Simulation summary

Within r²SCAN, BiGaHf₄ in #97 is found to have an electrons per atom (filled shells, Hf 5d) of 3.1, a band centre from the Fermi level (filled shells, Hf 5d) of -1.61 eV, an electrons per atom (filled shells, Ga 4s) of 1.1, a band centre from the Fermi level (filled shells, Ga 4s) of -6.60 eV, an electrons per atom (filled shells, Ga 4p) of 2.6 and a band centre from the Fermi level (filled shells, Ga 4p) of -2.79 eV.

SrZnSe₂O₈ in #148 (at 300 K) was studied in r²SCAN, where its lattice thermal conductivity within one 100 nm grain (a) equals 1.2 W/(m K), its lattice thermal conductivity within one 100 nm grain (b) equals 1.2 W/(m K) and its lattice thermal conductivity within one 100 nm grain (c) equals 1.0 W/(m K).

Within r²SCAN, Bi₂TeO₅ in #14 is found to have a mean electron effective mass of 2.40 electron masses.

MgZn2BeO4 in I-42m was studied in r²SCAN, where its mean longitudinal polar phonon equals 84 meV.

Within r²SCAN, CaAu6Zn6 in P6/mmm is found to have a colour CIELAB (L*) of 89, a colour CIELAB (a*) of 1, a colour CIELAB (b*) of 3 and a colour CIELAB (C*) of 3.

N on Ge's site in Ga2GeSe in I-42d was studied in HSE06 (remark: further charges may be stable), where its transition level above valence band (+1/-1) equals 1.10 eV and its transition level below conduction band (+1/-1) equals 0.10 eV.

Within r²SCAN, rock-salt SrSe is found to have a volume of 31 Å³ per atom. In experiments on it, the volume is 30.23 Å³/atom (diffraction).

The 99Ru Mössbauer spectrum of BiRuSc₂ in #123 was studied in r²SCAN, where its isomer shift against Ru metal (Ru) equals -0.01 mm/s, its quadrupole coupling (Ru) equals 0.56 mm/s, its field gradient Vzz (Ru) equals 7.26 ×10²¹ V/m² and its field gradient's asymmetry (Ru) equals 0.00.

Within r²SCAN, CuBeGaSe3 in Cm is found to have a mean electron effective mass of 0.18 electron masses.

Sc2Te3 in R-3c was studied in r2SCAN+rVV10, where its computed least direct gap with spin-orbit coupling equals 0.39 eV.

Within r2SCAN+U, Li4FeTeO6 in C2 is found to have an electrons per atom (filled shells, O 2p) of 5.2 and a band centre from the valence band top (filled shells, O 2p) of -4.17 eV.

Rb₃OBr in #221 was studied in r2SCAN + SOC (remark: The undoped crystal's own electrons and holes change the coefficient by 10 μV/K or more up to 10¹⁸ per cm³ at 600 K and up to 10¹⁹ at 900 K, and the second set's often at heavier doping and lower temperature too. Those values, of which some even have their sign reversed, hang on the gap, and on giving electrons and holes the same relaxation time. r2SCAN usually makes a gap too narrow. HSE06 gives these bands a gap of 1.61 eV), where its undoped Seebeck coefficient (600 K) equals -366 μV/K and its undoped Seebeck coefficient (900 K) equals -233 μV/K.

Within r²SCAN, Ti2Ni2IrCuAl2 in P-4m2 is found to have a quadrupole coupling size (Cu) of 0.835 MHz, a highest NQR line (Cu) of 0.418 MHz, a field gradient Vzz (Al) of 0.70 ×10²¹ V/m², a field gradient's asymmetry (Al) of 0.93, a quadrupole coupling size (Al) of 2.47 MHz and a highest NQR line (Al) of 0.660 MHz.

PtCoF₆ in #148 (+1.6% biaxial strain in the (10-10) plane, other dimensions held) was studied in HSE06, where its lowest optical phonon at the zone centre (negative if imaginary) equals 112.6 cm⁻¹.

MnNi2Zn in Fm-3m was studied in r²SCAN, where its colour CIELAB (L*) equals 77, its colour CIELAB (a*) equals -2, its colour CIELAB (b*) equals 9 and its colour CIELAB (C*) equals 9.

Within r²SCAN, V₂Hf in #98 is found to have a field gradient Vzz (Hf) of 14.5 ×10²¹ V/m², a field gradient's asymmetry (Hf) of 0.59, a quadrupole coupling size (Hf) of 1182 MHz, a highest NQR line (Hf) of 244 MHz, a field gradient Vzz (V) of 4.09 ×10²¹ V/m² and a field gradient's asymmetry (V) of 0.57.